We ran r2SCAN+rVV10 on Cs3CaMg2Br9 (space group P-3m1, trigonal) and found that its energy above hull is 16 meV/atom, its cohesive energy is 3.44 eV/atom and its density is 4.14 g/cm³.
When Ba2AlGe2 (space group C2/m, monoclinic) is calculated with r2SCAN, the elastic constant (C44) is 29.9 GPa, the elastic constant (C55) is 25.7 GPa, the elastic constant (C66) is 22.9 GPa, the elastic constant (C15) is -2.9 GPa, the elastic constant (C25) is 7.6 GPa and the elastic constant (C35) is -5.3 GPa.
When Ca(XeF2)4(AsF6)2 (space group P2_1, monoclinic) is calculated with r2SCAN+rVV10, the energy above hull is 9 meV/atom, the cohesive energy is 2.81 eV/atom, the density is 3.91 g/cm³ and the formation energy with spin-orbit coupling is -1.852 eV/atom.
We ran r2SCAN+rVV10 on 2L-SnO and found that its work of separation is 0.475 J/m², its shear stiffness is 71.6 GPa/nm and its gap between the layers' outermost nuclei is 2.491 Å.
When F-43m GaP(110) on P21/c La2Si2O7(011) is calculated with r2SCAN+rVV10 with HSE06 band edges, the valence offset (film less substrate) is 2.31 eV and the conduction offset (film less substrate) is -2.43 eV.
When ScPSe2S2 (space group P-1) is calculated with r2SCAN+rVV10, the mean phonon frequency (Sc) is 200 cm-1, the mean phonon frequency (P) is 391 cm-1, the mean phonon frequency (Se) is 143 cm-1 and the mean phonon frequency (S) is 248 cm-1.
When a (10-11) slab of Ta6Ga5 (space group P6_3/mmc, hexagonal) is calculated with r2SCAN, the surface energy is 2.14 J/m2.
We ran r2SCAN on V2Ru3Ga (space group P4/mmm, tetragonal) and found that its field gradient Vzz (V) is 0.99 ×10²¹ V/m², its field gradient's asymmetry (V) is 0.00, its quadrupole coupling size (V) is 1.25 MHz, its highest NQR line (V) is 0.268 MHz, its field gradient Vzz (Ga) is -3.01 ×10²¹ V/m² and its field gradient's asymmetry (Ga) is 0.00.
We ran HSE06 on Sr2FeO2F2 (space group I4/mmm, tetragonal) (uniaxially strained by -2.4% along [110]) and found that its lowest optical phonon at the zone centre (negative if imaginary) is 118.6 cm⁻¹.
When GeTeSe (space group Pmm2, orthorhombic) is calculated with r2SCAN+rVV10, the width of hyperbolic range is 0.41 eV and the mean interband ε2 from 800 to 2500 nm is 2.0.
When FeNi3Al4 (space group P4/mmm, tetragonal) ((100) plane strained biaxially by +1.2%) is calculated with r2SCAN, the density of states within about 0.2 eV of the Fermi level is 0.566 states/eV per atom, the energy relative to the unstrained cell is 2.807 meV/atom and the mean in-plane stress, positive in tension is 3.191 GPa.
We ran r2SCAN on Mg3Au4Al (space group P4/mmm, tetragonal) and found that its resistivity times mean free path along worst axis is 10.6 ×10⁻¹⁶ Ω m².
When LiCdZn2F8 (space group C2/m, monoclinic) is calculated with r2SCAN, the plasma frequency is 1.31 eV, the rms Fermi velocity is 1.45 ×10⁵ m/s, the resistivity times mean free path is 47.2 ×10⁻¹⁶ Ω m², the lowest plasma frequency is 0.50 eV, the highest plasma frequency is 2.00 eV and the resistivity times mean free path along best axis is 23.2 ×10⁻¹⁶ Ω m².
We ran a hybrid's calculation of manganese's light (HSE06 ΔSCF on r2SCAN+U's structure, scaled to measurement) on Mg2ScSbO6 (space group R3, rhombohedral) and found that its energy of Mn²⁺'s emission is 1.767 eV.
When B2O3 (space group R-3, rhombohedral) is calculated with optB86b-vdW, the density is 2.20 g/cm³ and the energy above competing phases is 57 meV/atom. In the lab, B2O3 (amorphous) shows a density of 1.84 g/cm³ (commercial glass, from specific gravity).
When TmNi2Si2 (space group I4/mmm) is calculated with r2SCAN, the mean Bader basin volume (Tm) is 14.3 Å³, the mean Bader basin volume (Ni) is 13.7 Å³ and the mean Bader basin volume (Si) is 15.2 Å³.
When Rb2CuF5 (space group P4/mmm) is calculated with PBEsol+SOC (remark: not the ground state), the density of states within about 0.2 eV of the Fermi level is 0.386 states/eV per atom, the largest spin moment on one atom is 0.550 μB and the largest orbital moment on one atom, in size is 0.069 μB.
When Sc9Al3O2 (space group P-3m1, trigonal) is calculated with r2SCAN, the elastic constant (C11) is 178 GPa, the elastic constant (C12) is 54.1 GPa, the elastic constant (C13) is 41.6 GPa, the elastic constant (C33) is 192 GPa, the elastic constant (C44) is 51.0 GPa and the elastic constant (C14) is -14.5 GPa.
We ran r2SCAN with independent particles and HSE06's gap, at 589 nm on ZrSnO4 (space group P2/c) and found that its birefringence at 589 nm, if that lies below the direct gap is 0.063 and its refractive index at 589 nm, if that lies below the direct gap is 2.04.
We ran r2SCAN on Hf3Pd4P3 (space group Pnma, orthorhombic) and found that its elastic constant (C44) is 88.9 GPa, its elastic constant (C55) is 66.0 GPa and its elastic constant (C66) is 97.6 GPa.
We ran r2SCAN+rVV10 on Sr3SbN (space group P6_3/mmc, hexagonal) (evaluated at temperature T = 300 K) and found that its frequency below which heat is carried (50%) is 60 cm-1 and its frequency below which heat is carried (90%) is 328 cm-1.
When C5H8LiNO4 (space group P1, triclinic) is calculated with r2SCAN+rVV10, the hole density of states mass is 6.2 m_e, the effective density of valence states at 300 K is 3.9e+20 per cm³ and the distance to the next valence band is 0.07 eV.
We ran r2SCAN+D3(BJ)-ATM on CdSnPAs (space group I212121) (-1% biaxial strain in the (100) plane) and found that its volume is 26.3 Å³/atom.
We ran r2SCAN on C15 TaCr2 (uniaxial strain ∥ [111]: +2%, transverse dimensions constant) and found that its lowest optical phonon at the zone centre (negative if imaginary) is 145.7 cm⁻¹.